When ZnSe (F-43m) at ambient pressure is measured, the linear thermal expansion coefficient is 7.1 10⁻⁶/K (300 K), the linear thermal expansion coefficient is 7.1 10⁻⁶/K (273 K) and the heat capacity is 50 J/(mol K) (298 K, experimental value from handbooks). When ZnSe (sphalerite, F-43m) at ambient pressure is measured, the linear thermal expansion coefficient is 7.1 10⁻⁶/K. When ZnSe (zincblende, F-43m) at ambient pressure is measured, the Grüneisen parameter is 0 (low-temperature limit, from thermal expansion). wurtzite ZnSe (space group P63mc) (at 4 GPa) was studied in PET-OMAD-S (machine-learned potential), where its min. optical phonon freq. at Γ (imag. as negative) equals 46.07 1/cm, its coefficient of linear expansion at room temperature averaged over the three principal axes equals 6.356 ppm/K, its in-plane (⊥ c) coefficient of linear thermal expansion at room temperature equals 7.949 ppm/K, its linear thermal expansion coefficient parallel to the c axis at room temperature equals 3.170 ppm/K, its mean Gruneisen parameter ⟨γ⟩ (300 K) equals 0.823 and its C<sub>p</sub> at room temperature equals 47.10 J/(mol K).

tetragonal Hf<sub>2</sub>TiC<sub>3</sub> (space group I4/mmm, #139) was studied in DFT-r2SCAN, where its min. optical phonon freq. at Γ (imag. as negative) equals 136.7 1/cm, its coefficient of linear expansion at room temperature averaged over the three principal axes equals 6.001 ppm/K, its mean Gruneisen parameter ⟨γ⟩ (300 K) equals 1.721, its C<sub>p</sub> at room temperature equals 112.86 J/(mol K) and its S_298.15 equals 109.44 J/(mol K).

Within DFT-r2SCAN, cubic Ca<sub>6</sub>Mg<sub>2</sub>O (space group Fm-3m, #225) is found to have a min. optical phonon freq. at Γ (imag. as negative) of 44.88 1/cm, a coefficient of linear expansion at room temperature averaged over the three principal axes of 19.23 ppm/K, a mean Gruneisen parameter ⟨γ⟩ (300 K) of 1.276, a C<sub>p</sub> at room temperature of 223.11 J/(mol K) and a S_298.15 of 315.45 J/(mol K).

cubic ScPdSn (space group F-43m, #216) was studied in DFT-r2SCAN, where its min. optical phonon freq. at Γ (imag. as negative) equals 149.2 1/cm, its coefficient of linear expansion at room temperature averaged over the three principal axes equals 10.28 ppm/K, its mean Gruneisen parameter ⟨γ⟩ (300 K) equals 1.694, its C<sub>p</sub> at room temperature equals 74.49 J/(mol K) and its S_298.15 equals 110.88 J/(mol K).

Within PET-OMAD-S (machine-learned potential), rhombohedral ordered LaP<sub>0.5</sub>As<sub>0.5</sub> (space group R-3m, #166) is found to have a min. optical phonon freq. at Γ (imag. as negative) of 78.66 1/cm, a coefficient of linear expansion at room temperature averaged over the three principal axes of 6.788 ppm/K, a mean Gruneisen parameter ⟨γ⟩ (300 K) of 1.007, a C<sub>p</sub> at room temperature of 48.68 J/(mol K) and a S_298.15 of 83.72 J/(mol K).

Within PET-OMAD-S (machine-learned potential), cubic Au<sub>3</sub>VTe<sub>4</sub> (space group P-43m, #215) is found to have a min. optical phonon freq. at Γ (imag. as negative) of 38.17 1/cm, a coefficient of linear expansion at room temperature averaged over the three principal axes of 8.115 ppm/K, a mean Gruneisen parameter ⟨γ⟩ (300 K) of 0.421, a C<sub>p</sub> at room temperature of 193.28 J/(mol K) and a S_298.15 of 364.96 J/(mol K).

Within PET-OMAD-S (machine-learned potential), trigonal ordered CdSe<sub>0.5</sub>Te<sub>0.5</sub> (space group P3m1, #156) is found to have a min. optical phonon freq. at Γ (imag. as negative) of 29.33 1/cm, a coefficient of linear expansion at room temperature averaged over the three principal axes of 5.920 ppm/K, an in-plane (⊥ c) coefficient of linear thermal expansion at room temperature of 10.19 ppm/K, a linear thermal expansion coefficient parallel to the c axis at room temperature of -2.620 ppm/K, a mean Gruneisen parameter ⟨γ⟩ (300 K) of 0.612 and a C<sub>p</sub> at room temperature of 48.62 J/(mol K).

Within DFT-r2SCAN, tetragonal BaAl<sub>2</sub>Te<sub>4</sub> (space group I422, #97) is found to have a min. optical phonon freq. at Γ (imag. as negative) of 30.37 1/cm, a coefficient of linear expansion at room temperature averaged over the three principal axes of 14.72 ppm/K, an in-plane (⊥ c) coefficient of linear thermal expansion at room temperature of 18.45 ppm/K, a linear thermal expansion coefficient parallel to the c axis at room temperature of 7.266 ppm/K, a mean Gruneisen parameter ⟨γ⟩ (300 K) of 0.971 and a C<sub>p</sub> at room temperature of 166.95 J/(mol K).